Experimental results

BaTe4O9 (C2/c, Z = 8, 293 K, diffraction) | lab-measured | cell volume 1890 Å³
BaCoSiO4 (P63, Z = 6, Guinier powder X-ray diffraction) | lab-measured | cell volume 625.8 Å³
Ca4Al6SO16 (Pcc2, Z = 4, 298 K, diffraction) | lab-measured | cell volume 1558 Å³
KYS2 (α-NaFeO2 type, R-3m, hexagonal axes, Z = 3) | lab-measured | cell volume 306.1 Å³
H9WS4N3 (Pnma, 68 atoms per cell, 298 K, diffraction) | lab-measured | cell volume 876.6 Å³
OsTe2 (pyrite, Pa-3, 12 atoms per cell) | lab-measured | cell volume 258.4 Å³
Nd2Te5 (Cmcm, Z = 4, diffraction) | lab-measured | cell volume 857.3 Å³
Ba3(VO4)2 (Sr3(PO4)2 type, R-3m, hexagonal axes, 39 atoms per cell, single crystal, X-ray diffraction) | lab-measured | cell volume 612.1 Å³